Calculated properties

| formula | symmetry | case | method | result | experiment |
|---|---|---|---|---|---|
| 211 MAX phase V2AlC | - | - | r2SCAN | lattice constant a 2.885 Å; lattice constant c 13.12 Å | a = 2.918 Å (powder, X-ray diffraction) |
| pyrite-type OsS2 | Pa-3 | - | PBE | lattice constant a 5.662 Å | a = 5.63 Å (C2 (pyrite type), diffraction) |
| NaLi2Zr3Rh3Sn3 | Imm2 | - | HSE06 | lattice constant a 4.574 Å; lattice constant b 13.72 Å; lattice constant c 6.482 Å; density 7.961 g/cm³; mean distance to the nearest neighbour 2.772 Å; shortest distance from Na to its first shell of neighbours 2.822 Å | - |
| zircon-type ScVO4 | I41/amd | at 2 GPa | HSE06 | lattice constant a 6.745 Å; lattice constant c 6.080 Å; density 3.840 g/cm³; mean distance to the nearest neighbour 1.760 Å; shortest distance from Sc to its first shell of neighbours 2.121 Å; longest distance from Sc to its first shell of neighbours 2.352 Å | ScVO4 (I41/amd) at ambient pressure: a = 6.788, c = 6.139 Å (296 K, diffraction), density = 3600 kg/m³ |
| TaWMo3 | I4mm | - | r2SCAN | lattice constant a 3.175 Å; lattice constant c 15.97 Å; density 13.47 g/cm³; mean distance to the nearest neighbour 2.733 Å | - |
| YCu2 | Imma | - | r2SCAN+D3 | lattice constant a 4.242 Å; lattice constant b 6.776 Å; lattice constant c 7.198 Å | a = 4.308, b = 6.891, c = 7.303 Å (diffraction, on the paper's own axes) |
| Cu7Sn3 | C2/m | +1.5% uniaxial strain along [001] | r2SCAN | lattice constant a 14.19 Å; lattice constant b 3.887 Å; lattice constant c 5.527 Å; density 8.947 g/cm³; mean distance to the nearest neighbour 2.656 Å; shortest distance from Sn to its first shell of neighbours 2.654 Å | - |
| HgIn4As4Se | R3m | - | r2SCAN | lattice constant a 4.328 Å; lattice constant c 53.16 Å; density 5.999 g/cm³; mean distance to the nearest neighbour 2.624 Å; shortest distance from As to its first shell of neighbours 2.572 Å; longest distance from As to its first shell of neighbours 2.657 Å | - |
| Se | C2/m | pressure: 3 GPa | r2SCAN+D3(BJ) | lattice constant a 10.99 Å; lattice constant b 7.451 Å; lattice constant c 5.371 Å; density 5.232 g/cm³; mean distance to the nearest neighbour 2.152 Å; shortest distance from Se to its first shell of neighbours 2.151 Å | Se (grey, P3121) at ambient pressure: density = 4.8 g/cm³ (298 K) |
| CTe2 | Pbcn | - | HSE06+D3 | lattice constant a 6.620 Å; lattice constant b 8.581 Å; lattice constant c 8.152 Å; density 3.833 g/cm³; mean distance to the nearest neighbour 1.896 Å; shortest distance from C to its first shell of neighbours 1.896 Å | - |
| 1T-TaS2 | - | Cr-for-Ta substitution, 11.1% Cr doping | r2SCAN+rVV10 | lattice constant a 3.374 Å; lattice constant c 5.934 Å; mean distance from the doped site to its 6 nearest neighbours 2.408 Å; change in volume per atom 0.208 % | - |
| inverse perovskite Sr3GeO | Pnma | - | r2SCAN | lattice constant a 7.165 Å; lattice constant b 10.12 Å; lattice constant c 7.141 Å; density 4.506 g/cm³; mean distance to the nearest neighbour 2.692 Å; shortest distance from Ge to its first shell of neighbours 3.188 Å | a = 7.133, b = 10.097, c = 7.145 Å (diffraction, on the paper's own axes) |
| HfPtSi | F-43m | pressure: 2.5 GPa | r2SCAN | lattice constant a 6.035 Å; density 12.14 g/cm³; mean distance to the nearest neighbour 2.613 Å; shortest distance from Hf to its first shell of neighbours 2.613 Å; longest distance from Hf to its first shell of neighbours 2.613 Å; change in volume -1.359 % | - |
| CaF2-type FeSi2 | - | - | r2SCAN | lattice constant a 5.343 Å; density 4.877 g/cm³; mean distance to the nearest neighbour 2.314 Å; shortest distance from Si to its first shell of neighbours 2.314 Å; longest distance from Si to its first shell of neighbours 2.314 Å | a = 5.43 Å (γ, cubic CaF2 type, metastable phase); FeSi2 (Cmce): density = 4.75 g/cm³ (pycnometry) |
| Co3Al4 | I4/mmm | - | PBEsol | lattice constant a 2.991 Å; lattice constant c 19.29 Å; density 5.478 g/cm³; mean distance to the nearest neighbour 2.421 Å; shortest distance from Co to its first shell of neighbours 2.370 Å; longest distance from Co to its first shell of neighbours 2.991 Å | - |
| orthorhombic CaSiN2 | - | - | HSE06 | lattice constant a 5.127 Å; lattice constant b 10.201 Å; lattice constant c 14.757 Å | a = 5.123, b = 10.207, c = 14.823 Å (150 K, X-ray diffraction, on the paper's own axes) |
| Ba2CaAu | P4/mmm | - | r2SCAN | lattice constant a 4.040 Å; lattice constant c 10.47 Å | - |
| Cu2NCl | P-6m2 | - | rev-vdW-DF2 | lattice constant a 3.449 Å; lattice constant c 18.43 Å; density 4.632 g/cm³; mean distance to the nearest neighbour 2.031 Å | - |
| SrGe2I6 | C2/m | +1% biaxial strain in the (001) plane | r2SCAN+rVV10 | lattice constant a 18.79 Å; lattice constant b 4.423 Å; lattice constant c 8.755 Å; density 4.632 g/cm³; mean distance to the nearest neighbour 3.033 Å; shortest distance from I to its first shell of neighbours 2.964 Å | - |
| C5H4N2O3S2 | P-1 | (001) biaxial strain, ε = -2.4% | r2SCAN+D3(BJ) | lattice constant a 5.635 Å; lattice constant b 7.173 Å; lattice constant c 9.205 Å; density 1.994 g/cm³; mean distance to the nearest neighbour 1.232 Å; shortest distance from S to its first shell of neighbours 1.734 Å | C5H4N2O3S2 (P-1): a = 5.833, b = 7.459, c = 9.197 Å (293 K, X-ray diffraction, on the paper's own axes) |
| SnGe4Te5 | Cm | +2% uniaxial strain along [100] | PBEsol | lattice constant a 7.592 Å; lattice constant b 4.206 Å; lattice constant c 17.34 Å; density 6.332 g/cm³; mean distance to the nearest neighbour 2.846 Å; shortest distance from Te to its first shell of neighbours 2.816 Å | - |
| YCd4O(BO3)3 | Cm | - | HSEsol | lattice constant a 7.847 Å; lattice constant b 15.588 Å; lattice constant c 3.461 Å; cell angle β 99.91 degrees | - |
| LuScZrO5 | Cmc21 | - | r2SCAN | lattice constant a 4.019 Å; lattice constant b 10.69 Å; lattice constant c 10.58 Å | - |
| MgZnSeTe | R3m | - | PBEsol | lattice constant a 4.260 Å; lattice constant c 20.80 Å; density 4.513 g/cm³; mean distance to the nearest neighbour 2.526 Å; mean distance from Zn to its 4 nearest neighbours 2.579 Å | - |